Task: give the experimental result for SmNiSn (Pnma, 12 atoms per cell, X-ray powder diffraction).
Answer: cell volume V 252.9 Å³, or 21.08 Å³ per atom

Task: give the experimental result for K2CuH14C4N6O8 (P21/c, Z = 2, diffraction).
Answer: cell volume V 710.6 Å³, or 10.15 Å³ per atom

Task: give the experimental result for V2P4PbO14 (P-1, 21 atoms per cell, diffraction).
Answer: cell volume V 259 Å³, or 12.33 Å³ per atom

Task: give the experimental result for LiO2 (Fm-3m, 12 atoms per cell, diffraction).
Answer: cell volume V 103.1 Å³, or 8.59 Å³ per atom

Task: give the experimental result for Tl2Ba2Ca3Cu4O12 (tetragonal, I4/mmm, 46 atoms per cell, unspecified oxygen excess).
Answer: cell volume V 622.3 Å³, or 13.53 Å³ per atom

Q: What cell volume V has been measured for ZnS (hexagonal, P63mc, Z = 2)?
A: 79.11 Å³, or 19.78 Å³ per atom.

Task: give the experimental result for EuCl3 (hexagonal, P63/m, Z = 2).
Answer: cell volume V 194.7 Å³, or 24.34 Å³ per atom

Task: give the experimental result for Li (fcc, Fm-3m, 4 atoms per cell, 78 K, induced by deformation).
Answer: cell volume V 85.42 Å³, or 21.35 Å³ per atom